{"compound": "Pd-Pb compound Pd7Pb", "space_group": "I4/mmm", "method": "PET-OMAD-S (machine-learned potential)", "formation energy [eV/atom]": -0.14}
{"compound": "titanium tungsten selenide (TiWSe4)", "space_group": "P2/m", "method": "HSE06", "remark": "doubtful: it includes the strain energy of another functional's geometry", "formation energy [eV/atom]": -0.75}
{"compound": "C15H12ClFN2O5", "space_group": "P-1", "method": "r2SCAN+rVV10", "formation energy [eV/atom]": -0.23}
{"compound": "Sc-Mg-Au compound Sc5MgAu6", "space_group": "Immm", "method": "r²SCAN", "formation energy [eV/atom]": -0.83}
{"compound": "germanium monoxide (GeO)", "space_group": "Pca21", "method": "r2SCAN+rVV10", "formation energy [eV/atom]": -1.26, "expt.": "GeO (phase not stated): formation enthalpy -62.6 kcal/mol (298.15 K, brown form)"}
{"compound": "Nb-Re compound Nb5Re", "space_group": "Cmmm", "method": "r²SCAN", "formation energy [eV/atom]": -0.16}
{"compound": "CuAlSSe", "space_group": "C2/m", "method": "r²SCAN", "formation energy [eV/atom]": -0.72}
{"compound": "spinel MnLu2S4", "method": "r²SCAN", "formation energy [eV/atom]": -1.99}
{"compound": "MgCuPdZn", "space_group": "F-43m", "method": "r2SCAN-L", "formation energy [eV/atom]": -0.35}
{"compound": "SnSb4Te7", "space_group": "P-3m1", "method": "r2SCAN+rVV10", "formation energy [eV/atom]": -0.16, "expt.": "formation enthalpy -202.4 kJ/mol, or -0.1748 eV/atom (298 K, EMF measurements)"}
{"compound": "titanium gallium boride (Ti2GaB6)", "space_group": "R-3m", "method": "RPA@PBEsol", "remark": "doubtful: it includes the strain energy of another functional's geometry", "formation energy [eV/atom]": -0.49}
{"compound": "sodium metasilicate (Na2SiO3)", "space_group": "Cmc21", "method": "r2SCAN+rVV10", "formation energy [eV/atom]": -2.60, "expt.": "formation enthalpy -1600 kJ/mol (298 K, Kubaschewski's thermochemical tables)"}
{"compound": "Sr2In6Ga", "space_group": "P-3m1", "method": "PBEsol", "formation energy [eV/atom]": -0.34}
{"compound": "copper neptunium chloride (CuNpCl5)", "space_group": "C2/c", "method": "r2SCAN+rVV10", "formation energy [eV/atom]": -1.72}
{"compound": "La-Ni-Al compound La2NiAl7", "space_group": "I41md", "method": "r²SCAN", "formation energy [eV/atom]": -0.53}
{"compound": "MgCu6OF11", "space_group": "P1", "method": "r²SCAN", "formation energy [eV/atom]": -1.90}
{"compound": "iron titanium silicide (Fe3Ti2Si)", "space_group": "P-3m1", "method": "LDA", "formation energy [eV/atom]": -0.75, "expt.": "Fe3Ti2Si (alloy, P63/mmc): formation enthalpy -335.4 kJ/mol (isoperibolic calorimetry)"}
{"compound": "cesium rubidium magnesium hydride (Cs2RbMg3H9)", "space_group": "R-3m", "method": "PET-OMAD-S+D3(BJ) (machine-learned potential)", "formation energy [eV/atom]": -0.33}
{"compound": "cadmium polonide (CdPo)", "space_group": "F-43m", "method": "PBEsol", "formation energy [eV/atom]": -0.19}
{"compound": "CdMg3O4", "space_group": "Cmmm", "method": "PBEsol", "formation energy [eV/atom]": -2.32}
{"compound": "TlPt2Se3", "space_group": "P-3m1", "method": "r²SCAN", "formation energy [eV/atom]": -0.52}
{"compound": "Ba3SrMg", "space_group": "Pm-3m", "method": "r²SCAN", "formation energy [eV/atom]": 0.04}
{"compound": "W-Rh-Pt compound WRh3Pt", "space_group": "P-1", "method": "r²SCAN", "formation energy [eV/atom]": -0.18}
{"compound": "Ag-Au-In compound AgAuIn4", "space_group": "P-6m2", "system": "superlattice, 1/1 stacking", "method": "optB88-vdW", "formation energy [eV/atom]": -0.04}
{"compound": "Pd3Al2", "space_group": "I4/mmm", "method": "r2SCAN-L", "remark": "doubtful: it includes the strain energy of another functional's geometry", "formation energy [eV/atom]": -0.78}
{"compound": "BiLa6SbSe6", "space_group": "Cm", "method": "optPBE-vdW", "remark": "doubtful: it includes the strain energy of another functional's geometry", "formation energy [eV/atom]": -1.74}
{"compound": "MgAg2SiS4", "space_group": "I-42m", "method": "r²SCAN", "formation energy [eV/atom]": -0.76}
{"compound": "magnesium chromium vanadium sulfide (MgCr3VS8)", "space_group": "R3m", "method": "PET-OMat-S (machine-learned potential)", "formation energy [eV/atom]": -0.82}
{"compound": "Cd2BeSSe2", "space_group": "P3m1", "method": "r²SCAN", "formation energy [eV/atom]": -0.52}
{"compound": "Pd5Te7", "space_group": "C2/m", "method": "r²SCAN", "formation energy [eV/atom]": -0.25}
{"compound": "barium lanthanum copper oxide (Ba2LaCu3O6)", "space_group": "P4/mmm", "method": "r²SCAN", "formation energy [eV/atom]": -2.10}
{"compound": "RbPN2", "space_group": "C2/c", "method": "r²SCAN", "formation energy [eV/atom]": -0.66}